{"compound": "wurtzite MnO", "space_group": "P63mc", "observed": "volume = 13.26 Å³/atom (diffraction)", "method": "HSE06", "volume [Å³/atom]": 13.2}